Calculated properties

Ag₂CdSiPo₄ (I4̄) by r2SCAN+rVV10 => formation energy per atom 0.0 eV atom⁻¹
dolomite CaMgC₂O₆ (R3̄) by r2SCAN => electron band mass 1.95 m_e
In₂AlN₃ (Imm2), on the lattice of Ga2AlN3 by PBEsol (remark: doubtful) => directionally averaged hole effective mass (harmonic mean) 0.407 m_e
MgZnO₂ (R3m), at 4 GPa by PBEsol => electron band mass 0.25 m_e
Li3Ag (Pm-3m) by PET-OMAD-S (machine-learned potential) => θ_D from the mean sound velocity 238.6 K
YInN2 (R-3m), on the lattice of ScInN2 by PBEsol => computed band-gap energy 0.9 eV
spinel ZnFe2O4 (Fd-3m), spins ferromagnetic by PBE+U => computed band-gap energy 1.2 eV; vs experiment: ZnFe2O4 (Fd-3m): optical gap = 1.9 eV
Ti₂Cd (I4/mmm) by PBE => average DOS within approximately ±0.2 eV of the Fermi level 0.653 states/eV per atom, average v_F 2.705 10⁵ m/s, directionally averaged bare plasma frequency 3.133 eV, free-carrier plasma energy in the ab plane 3.225 eV, c-axis unscreened plasma energy 2.941 eV, direction-averaged resistivity scaling figure of merit (ρ_0λ) 18.22 10⁻¹⁶ Ω m²
LiV3O4 (C2/m) by r2SCAN+U => largest atom-resolved magnetic moment 1.97 μ_B, saturation magnetization 0.00 T, energy by which FM order is favored over the best competing order -251 meV per magnetic atom
La₆RuPt (P2₁/m) by PBEsol => net magnetic moment μ 0.0 μB/atom
half-Heusler MgCuBi by PBEsol => square-wire resistivity ρ (w = 8 nm, T = 300 K) 39.1 uOhm cm
NbSCl₃ (P2/c) by r2SCAN+D4 => net magnetic moment μ 0.0 μB/atom
Co₂₁Os₂B₆ (Fm3̄m) by r2SCAN => theoretical density 9.95 g cm⁻³, energy relative to the most stable decomposition products 58 meV atom⁻¹, cohesive energy of the solid 5.32 eV atom⁻¹, Fermi-level density of states 0.89 per eV per atom
lutetium oxychloride (R3̄m) by DD-r2SCANH with spin-orbit coupling => computed band-gap energy 7.4 eV
Cu₇Ga₁₁S₂₀ (P222) by a calculation of effective masses (r2SCAN on HSE06+D3's structure, without spin-orbit coupling) (remark: or more) => hole effective mass in the heaviest direction 50 m_e
NaSb (P4/mmm) by r2SCAN+rVV10 => formation energy per atom -0.4 eV atom⁻¹; vs experiment: NaSb (P21/c): formation enthalpy = -66.11 kJ/mol (selected value of Hultgren et al.)
Rb2PaTaSe6 (P63mc), no spin by r2SCAN+rVV10 => theoretical density 5.67 g cm⁻³, cohesive energy of the solid 4.59 eV atom⁻¹
silicon diselenide (P4₁2₁2) by PET-OMAD-S (machine-learned potential) => wavenumber of the lowest-lying optical phonon at the Brillouin zone centre (negative if imaginary) 41.50 1/cm
CaHgCl₄ (P2₁/c) by r2SCAN => net magnetic moment μ 0.0 μB/atom
wurtzite magnesium oxide (P6₃mc), -1.5% biaxial strain in the (11-20) plane by PBEsol => elastic strain energy 2.332 meV atom⁻¹, mean biaxial stress (tension positive) -1.856 GPa
Ti6CN5 (P2/m), +2.4% biaxial strain in the (001) plane by PBE => computed band-gap energy 0.0 eV
CoRh (Pm-3m) by r2SCAN => theoretical density 10.38 g cm⁻³, cohesive energy of the solid 5.09 eV atom⁻¹, Fermi-level density of states 0.62 per eV per atom
NaZnP (P4/nmm) by HSEsol => average volume per atom 18 Å³ per atom
Ag₁₁Sb₅Si₆Te₂₂ (C2) by r2SCAN+rVV10 => average volume per atom 28 Å³ per atom
Tl2V2Br5F (P-1) by r2SCAN+U+rVV10 => net magnetic moment μ 0.0 μB/atom
InGa₂PSb₂ (I4̄m2) by PET-OMat-S (machine-learned potential) => formation energy per atom -0.1 eV atom⁻¹
Zn-ZIF with CH₃ at the 2-position and F at the 4- and 5-positions of the linker by r2SCAN-D4 => bulk modulus B 9.69 GPa, maximum inscribed sphere diameter 10.3 angstrom
SrCa₄O₅ (R3̄m) by an optimally tuned hybrid with spin-orbit coupling => computed band-gap energy 6.1 eV
lead bismuth oxyiodide (Cmmm) by HSE06 => average volume per atom 23 Å³ per atom
α-Ti (P63/mmc), -1.6% biaxial strain in the (0001) plane by r2SCAN => average volume per atom 17 Å³ per atom; vs experiment: unstrained Ti (P63/mmc): volume = 17.66 Å³/atom (diffraction)
calcite-type iron borate by r2SCAN+U => net magnetic moment μ 0.0 μB/atom
GaAlNAs (P3m1) by PBE => average DOS within approximately ±0.2 eV of the Fermi level 0.080 states/eV per atom